{"formula": "AgIn2SbTe2", "sg": "I-4m2", "xc": "PET-OMAD-S (machine-learned potential)", "lowest optical phonon at the zone centre (negative if imaginary) [cm⁻¹]": 34.73}
{"formula": "rhombohedral graphite (C)", "sg": "R-3m", "case": "-2% uniaxial strain along [11-20]", "xc": "LDA", "lowest optical phonon at the zone centre (negative if imaginary) [cm⁻¹]": 877.9}
{"formula": "Mg2YIr2", "sg": "I4/mmm", "case": "on the lattice of Mg2YFe2", "xc": "MACE-MPA-0 (machine-learned potential)", "lowest optical phonon at the zone centre (negative if imaginary) [cm⁻¹]": 60.11}
{"formula": "NaLi2Sb", "sg": "Fm-3m", "xc": "PBEsol", "lowest optical phonon at the zone centre (negative if imaginary) [cm⁻¹]": 141.7}
{"formula": "MgGa2Se2Te2", "sg": "C2", "case": "+2% biaxial strain in the (100) plane", "xc": "PBEsol", "lowest optical phonon at the zone centre (negative if imaginary) [cm⁻¹]": 58.51, "mean electronic relative permittivity": 8.057, "long-wavelength refractive index (mean over directions)": 2.838}
{"formula": "spinel ZnGa2O4", "case": "-1.5% uniaxial strain along [111], other dimensions held", "xc": "r²SCAN+D3(BJ)-ATM", "lowest optical phonon at the zone centre (negative if imaginary) [cm⁻¹]": 132.5, "mean electronic relative permittivity": 3.808, "long-wavelength refractive index (mean over directions)": 1.952, "birefringence (extraordinary less ordinary index)": -0.011, "lab value": "unstrained ZnGa2O4 (Fd-3m): electronic permittivity = 3.78 (single crystal, infrared ellipsometry); unstrained ZnGa2O4 (spinel, Fd-3m): refractive index = 1.948 (single crystal, at 600 nm, ellipsometry)"}
{"formula": "Ba3Hf2SnO9", "sg": "P-3m1", "xc": "PET-OMAD-S (machine-learned potential)", "lowest optical phonon at the zone centre (negative if imaginary) [cm⁻¹]": 88.72, "mean lattice thermal conductivity at 300 K [W/(m K)]": 5.579, "lattice thermal conductivity across the c axis at 300 K [W/(m K)]": 5.691, "lattice thermal conductivity along the c axis at 300 K [W/(m K)]": 5.356, "mean lattice thermal conductivity at 300 K with a single isotope of each element [W/(m K)]": 5.600}
{"formula": "NaAgO2", "sg": "C2/c", "xc": "HSE06", "lowest optical phonon at the zone centre (negative if imaginary) [cm⁻¹]": 116.7}